1. scheelite-type CaMoO4 [I41/a, tetragonal], +0.5% biaxial strain in the (110) plane: PBEsol (remark: without LO-TO splitting) highest Γ-point phonon frequency 878 1/cm [observed: unstrained CaMoO4 (scheelite, I41/a): highest zone-centre phonon 880 cm⁻¹ (powder, Raman)]
2. TaSnSe2 [P-6m2]: HISS (remark: without LO-TO splitting) highest Γ-point phonon frequency 297 1/cm
3. Mg2Zn5S7 [R3m, rhombohedral], on the lattice of Mg2Cd5S7: HSE06 (remark: without LO-TO splitting) highest Γ-point phonon frequency 344 1/cm
4. FePt2Hg [P4/mmm], on the lattice of FePt2Zn: r²SCAN (remark: without LO-TO splitting) highest Γ-point phonon frequency 307 1/cm
5. V2MoFe [Fm-3m]: HSE06 (remark: without LO-TO splitting) highest Γ-point phonon frequency 288 1/cm
6. PtVO4 [I41md, tetragonal]: r²SCAN (remark: without LO-TO splitting) highest Γ-point phonon frequency 765 1/cm
7. In2Te3 [Cm, monoclinic]: r2SCAN+rVV10 (remark: has imaginary modes; without LO-TO splitting) highest Γ-point phonon frequency 188 1/cm
8. Sr4Hf3SnO12 [P-1, triclinic]: r²SCAN (remark: without LO-TO splitting) highest Γ-point phonon frequency 811 1/cm